Computed values

r²SCAN run on hexagonal NbCoBe₄ (P6̄m2) finished: ρ = 5.17 g/cc, E_coh = 4.59 eV per atom, DOS at the Fermi level = 0.48 per eV per atom
r²SCAN+rVV10 run on Li2WO4·H2O (Pna21) finished: ρ = 3.74 g/cc, E_compound − E_competing phases = 44 meV atom⁻¹, E_coh = 5.03 eV per atom
GGA-PBEsol run on cubic GaSb, (001)-plane biaxial strain: -2.4% finished: ρ = 5.731 g/cc, average nearest-neighbor distance = 2.623 angstrom, minimum first-shell distance around Sb = 2.623 angstrom, longest Sb–neighbour distance in the first coordination sphere = 2.623 angstrom, lattice strain perpendicular to the (001) planes = 2.081 % [experiment: unstrained GaSb (cubic, F-43m): density = 5.61 g/cm³]
r²SCAN run on cubic Rh₂NbGa (Fm3̄m) finished: ρ = 10.23 g/cc, E_coh = 5.60 eV per atom, DOS at the Fermi level = 0.89 per eV per atom
r²SCAN+rVV10 run on hexagonal Zr₂S (P6₃/mmc) finished: ρ = 5.96 g/cc, E_compound − E_competing phases = 106 meV atom⁻¹, E_coh = 6.20 eV per atom, DOS at the Fermi level = 0.81 per eV per atom
r²SCAN run on tetragonal LiLaCu₂O₄ (P4₂/mmc) finished: ρ = 5.93 g/cc, E_compound − E_competing phases = 63 meV atom⁻¹, E_coh = 4.95 eV per atom
GGA-PBE run on trigonal Bi₂Te (P3̄m1) finished: ρ = 8.33 g/cc, E_compound − E_competing phases = 6 meV atom⁻¹, E_coh = 2.62 eV per atom, DOS at the Fermi level = 0.056 per eV per atom
r²SCAN run on tetragonal Li₂SrSnS₄ (I4̄2m) finished: ρ = 3.23 g/cc, E_compound − E_competing phases = -21 meV atom⁻¹, E_coh = 3.93 eV per atom [experiment: density = 3.296 g/cm³ (tetragonal, calculated from X-ray cell)]
r²SCAN run on tetragonal BaPbF₄ (P4/mmm) finished: ρ = 6.29 g/cc, E_compound − E_competing phases = 7 meV atom⁻¹, E_coh = 4.76 eV per atom
GGA-PBE run on orthorhombic BaAg (Cmcm) finished: ρ = 5.49 g/cc, E_compound − E_competing phases = 5 meV atom⁻¹, E_coh = 2.49 eV per atom, DOS at the Fermi level = 0.78 per eV per atom [experiment: BaAg (FeB type, Pnma): density = 5.68 g/cm³ (X-ray diffraction)]
rev-vdW-DF2 run on monoclinic As₂Te₃ (C2) finished: ρ = 6.03 g/cc, E_compound − E_competing phases = 59 meV atom⁻¹, DOS at the Fermi level = 0.37 per eV per atom [experiment: As2Te3 (monoclinic, C2/m): density = 6.25 g/cm³]
r²SCAN run on Ni5InP (P4/mmm) finished: ρ = 8.59 g/cc, E_compound − E_competing phases = -2 meV atom⁻¹, E_coh = 4.48 eV per atom, DOS at the Fermi level = 0.20 per eV per atom
r²SCAN+D4 run on monoclinic Li₃MoCl₆ (Cm) finished: ρ = 2.72 g/cc, E_compound − E_competing phases = 50 meV atom⁻¹
r²SCAN run on hexagonal CeAg₃Al₆ (P6/mmm) finished: ρ = 5.56 g/cc, E_coh = 3.58 eV per atom, DOS at the Fermi level = 0.434 per eV per atom
r²SCAN+rVV10 run on rhombohedral PbTeBr₆ (R3̄) finished: ρ = 5.09 g/cc, E_compound − E_competing phases = 51 meV atom⁻¹, E_coh = 2.41 eV per atom
r²SCAN run on ThIr2 (Fd-3m) finished: ρ = 18.11 g/cc, E_coh = 7.59 eV per atom, DOS at the Fermi level = 1.04 per eV per atom
r²SCAN+D4 run on BiAu2Br5 (I4/m) finished: ρ = 6.60 g/cc, E_compound − E_competing phases = 74 meV atom⁻¹
r²SCAN+rVV10 run on hexagonal SrZnSn (P6₃/mmc) finished: ρ = 5.43 g/cc, E_compound − E_competing phases = -41 meV atom⁻¹, E_coh = 2.99 eV per atom, DOS at the Fermi level = 0.13 per eV per atom
GGA-PBE run on cubic Ti₄MoAl₃ (Im3̄m) finished: ρ = 4.74 g/cc, E_coh = 5.04 eV per atom, DOS at the Fermi level = 1.15 per eV per atom
r²SCAN run on trigonal BHS (P3m1) finished: ρ = 1.79 g/cc, E_coh = 4.21 eV per atom
r²SCAN+rVV10 run on orthorhombic VCl₂ (Pmmn) finished: ρ = 3.21 g/cc, E_compound − E_competing phases = 65 meV atom⁻¹, E_coh = 4.22 eV per atom [experiment: VCl2 (P-3m1): density = 3.09 g/cm³ (293 K), cohesive energy = 3.98 eV per atom (heats of formation)]
r²SCAN+rVV10 run on tetragonal Ba₂PdO₂Cl₂ (I4/mmm) finished: ρ = 5.64 g/cc, E_compound − E_competing phases = 26 meV atom⁻¹, E_coh = 4.81 eV per atom
GGA-PBE run on tetragonal Y₄Ir (P4/nbm) finished: ρ = 6.14 g/cc, E_compound − E_competing phases = 170 meV atom⁻¹, E_coh = 5.10 eV per atom, DOS at the Fermi level = 1.66 per eV per atom
r²SCAN+rVV10 run on orthorhombic FeOCl (Pca2₁) finished: ρ = 2.99 g/cc, E_compound − E_competing phases = 80 meV atom⁻¹, E_coh = 4.42 eV per atom [experiment: FeOCl (Pmmn): density = 3.606 g/cm³ (single crystal, X-ray density)]
GGA-PBEsol run on matlockite-type PbFI finished: ρ = 7.464 g/cc, average nearest-neighbor distance = 2.803 angstrom, cell parameter a = 4.157 angstrom, unit cell dimension c = 9.091 angstrom, average of the 13 shortest interatomic distances from the I site = 3.759 angstrom [experiment: a = 4.237, c = 8.8 Å (293 K, diffraction)]
GGA-PBE run on rhombohedral Sc₃CuB (R3̄c) finished: ρ = 3.63 g/cc, E_compound − E_competing phases = 272 meV atom⁻¹, E_coh = 4.53 eV per atom, DOS at the Fermi level = 1.54 per eV per atom
r²SCAN run on rhombohedral KNa(NO₃)₂ (R3̄) finished: ρ = 2.17 g/cc, E_compound − E_competing phases = 10 meV atom⁻¹, E_coh = 3.87 eV per atom
r²SCAN+rVV10 run on tetragonal BaCu₂P₂ (I4/mmm) finished: ρ = 5.72 g/cc, E_compound − E_competing phases = 22 meV atom⁻¹, E_coh = 4.17 eV per atom, DOS at the Fermi level = 0.50 per eV per atom
r²SCAN+rVV10 run on orthorhombic Li(NH₃)Br (Pmn2₁) finished: ρ = 2.07 g/cc, E_compound − E_competing phases = 8 meV atom⁻¹, E_coh = 3.34 eV per atom
r²SCAN+rVV10 run on orthorhombic CsSrI₃ (Cmcm) finished: ρ = 4.29 g/cc, E_compound − E_competing phases = 0 meV atom⁻¹, E_coh = 3.33 eV per atom [experiment: CsSrI3 (Cmcm): density = 4.25 g/cm³ (single crystal, Eu-doped)]
r²SCAN run on cubic LiIr₂Ga (Fm3̄m) finished: ρ = 14.85 g/cc, E_coh = 5.01 eV per atom, DOS at the Fermi level = 0.76 per eV per atom
r²SCAN run on Ti2CdB2 (P63/mmc) finished: ρ = 5.95 g/cc, E_compound − E_competing phases = 39 meV atom⁻¹, E_coh = 5.24 eV per atom, DOS at the Fermi level = 0.36 per eV per atom